Computed values

hexagonal GaTi2 in P63/mmc
functional: DFT-PBE
volume: 16.2 Å3/atom
experimental value: volume 16.15 Å³/atom (diffraction)

Mg6BiAs3 in Cm
functional: DFT-PBEsol
volume: 22.8 Å3/atom

TlTe in P63/mmc
functional: r2SCAN+rVV10
volume: 36.9 Å3/atom
experimental value: TlTe (I4/mcm): volume 32.37 Å³/atom (diffraction)

SrYHg2 in Fm-3m
functional: DFT-r2SCAN
volume: 27.8 Å3/atom

AgVS2 in P-6m2
functional: DFT-r2SCAN
volume: 17.5 Å3/atom

monoclinic As2KO8Sb in C2/m
functional: DFT-r2SCAN
volume: 15.2 Å3/atom

m-lanthanum niobate
functional: DFT-PBEsol
volume: 13.5 Å3/atom
experimental value: volume 13.85 Å³/atom (diffraction)

orthorhombic AgCaCd in Pnma
functional: DFT-r2SCAN
volume: 24.2 Å3/atom

alpha-PbO2 in Pbcn
functional: DFT-HSE06
volume: 13.5 Å3/atom
experimental value: volume 13.49 Å³/atom (diffraction)

tetragonal Hf5Te2V in I4/mcm
functional: r2SCAN+rVV10
volume: 20.8 Å3/atom

PtF4 in Cmce, no spin
functional: DFT-PBE
volume: 14.1 Å3/atom
experimental value: PtF4 (Fdd2): volume 12.71 Å³/atom (293 K, diffraction)

tetragonal AsB2N in P-4m2, (001) biaxial strain, ε = +2%
functional: r2SCAN+rVV10
volume: 9.8 Å3/atom